DFT results

Mg49Ge17Bi6Sb4 (F-43m); hybrid DFT (HSE06); calculated band gap 0.70 eV
Zr3Ru2 (P4/mmm); DFT (r2SCAN); N(EF) 0.38 per eV per atom
Sr2GeSi (P21/m); DFT (r2SCAN); Vzz at the Ge nucleus -10.6 ×10²¹ V/m²; electric field gradient asymmetry η at the germanium nucleus 0.76; unsigned quadrupole coupling constant (QCC) of Ge 50.5 MHz; highest zero-field quadrupole resonance frequency of the Ge nuclei 8.01 MHz; Vzz at the Si nucleus -4.40 ×10²¹ V/m²; electric field gradient asymmetry η at the silicon nucleus 0.79
ZnTlAlSe3Te (P1), ε_biax = -1.5% in the (001) plane; hybrid DFT (HSE06); calculated lowest direct bandgap 1.300 eV; energy relative to the unstrained structure 2.403 meV atom⁻¹; mean in-plane stress (negative in compression) -0.930 GPa
PbTiO3/KxNa1−xNbO3 (x = 0.5) interface grown on KNbO3(001); a dielectric-dependent hybrid + SOC (remark: this method failed a lab check: barrier for electrons); conduction band offset ΔEc (positive if lower in PbTiO3) -0.403 eV
Sn_Si at the B-type NiSi2/Si(111) interface, 1.95×10¹⁴ cm⁻²; hybrid DFT (HSE06) (remark: an idealized interface; the same calculation in r2SCAN failed its lab check); relative energy when substituting for Si in the bulk-like region of Si (main interface site = 0) 0.31 eV; energy at the substitutional site in the third Si atomic layer relative to the main interface site 0.29 eV; energy difference ΔE for Si-site substitution in the first NiSi2 atomic layer, measured from the main interface site 0.00 eV; relative energy (Si site in bulk-like NiSi2 vs. main interface site) 0.76 eV
Ag5TeS6 (C2/m); DFT (r2SCAN); optical reflectivity R at 450 nm 41 %; optical reflectivity R at 550 nm 40 %; optical reflectivity R at 633 nm 37 %; optical reflectivity R at 650 nm 37 %
SrCd2O3 (P-3m1); LAK; calculated lowest direct bandgap 1.506 eV
SrMg3(P2O7)2 (P21/c); DFT (r2SCAN); hole effective mass at 2° from the c* axis 7.0 m₀; m*h,b 10 m₀; hole effective mass mh* at 2° from [100] 17 m₀
(1 0 0)-oriented Ta4CS5 surface (C2/m), 7.3-Å-thick slab; PET-OMAD-S (machine-learned potential); surface energy 0.31 J/m²
IrPd (Pmmn); DFT (r2SCAN); average interband dielectric loss factor ε″ over the 800–2500 nm band 104
Pd7Pt (Fm-3m); r2SCAN + SOC; m_orb(Pt) for M ∥ a 0.200 μB
RbSc(SeO3)2 (P63mc); DFT (r2SCAN); Vzz at the Rb nucleus 1.72 ×10²¹ V/m²; electric field gradient asymmetry η at the rubidium nucleus 0.00; unsigned quadrupole coupling constant (QCC) of Rb 5.57 MHz; highest zero-field quadrupole resonance frequency of the Rb nuclei 2.78 MHz; Vzz at the Sc nucleus 1.58 ×10²¹ V/m²; electric field gradient asymmetry η at the scandium nucleus 0.00
Ba2Ni7F18 (P-1); r2SCAN+U; Pugh's ratio B/G 2.19; compressional wave velocity 5.13 km s⁻¹; shear sound velocity 2.73 km s⁻¹; average speed of sound 3.06 km s⁻¹; Debye temperature 394 K; glass limit of κ_lat 1.1 W/m·K
NaMgCrCl6 (P-31c); r2SCAN+U; me* in the ab plane 19 m₀; me*[001] 27 m₀
Y3Pa3Ge2Si9 (Imm2), interstitial He (He(i)); DFT (r2SCAN); Eb of one added He atom -1.08 eV; ΔV on adding one He atom 6.4 Å³; Δμ_tot of the cell upon incorporation of a single He atom 0.00 μB
Cmcm CaAg(001) on F-43m ZnSe(110); r2SCAN+rVV10 (remark: this method failed a lab check: work of separation); ideal work of separation (W_sep) 1.28 J/m²
ScZrGe2 (Amm2); DFT (r2SCAN); Drude plasma energy ħΩ_p 3.31 eV; vF,rms 4.69 ×10⁵ m/s; ρ0 × λ 21.6 ×10⁻¹⁶ Ω m²; min. plasma freq. 2.23 eV; Drude plasma energy (maximum over directions) 4.42 eV; resistivity scaling figure of merit ρλ for the best axis 12.1 ×10⁻¹⁶ Ω m²
LuNiGa4 (Cmcm); DFT (r2SCAN); C11 173 GPa; C12 52.4 GPa; C13 87.9 GPa; C22 202 GPa; C23 62.5 GPa; C33 146 GPa
Sb(CH3)(N3)2 (P-1); r2SCAN+rVV10; effective hole mass 15° away from the [101] direction 1.1 m₀; effective hole mass 10° away from the [10−1] direction 2.9 m₀; hole effective mass at 10° from the normal to the ac plane 6.0 m₀
Te3SeO8 (P-1); HSE06+D3; ΔHf -0.92 eV atom⁻¹
double perovskite Ba2CoWO6; hybrid DFT (HSE06); calculated band gap 3.46 eV [experimental value: band gap 2.46 eV (powder, diffuse reflectance)]
BeCu2Cl4 (I-42m), at a pressure of 8 GPa; DFT (PBEsol) (remark: without LO-TO splitting); top zone-centre optical mode 594 cm-1
hexagonal HoH3, conduction electrons; r2SCAN + SOC (remark: The undoped crystal's own electrons and holes change the coefficient by 10 μV/K or more up to 10¹⁹ per cm³ at 300 K, up to 10²⁰ at 600 K and up to 10²⁰ at 900 K, and the second set's often at heavier doping and lower temperature too. Those values, of which some even have their sign reversed, hang on the gap, and on giving electrons and holes the same relaxation time. r2SCAN usually makes a gap too narrow. In the DFT code and without spin-orbit coupling, HSE06 gives these bands a gap of 0.18 eV); S (600 K, doping 1e+18 cm⁻³) 9 μV/K; S (600 K, doping 1e+19 cm⁻³) -15 μV/K; S (600 K, doping 1e+20 cm⁻³) -95 μV/K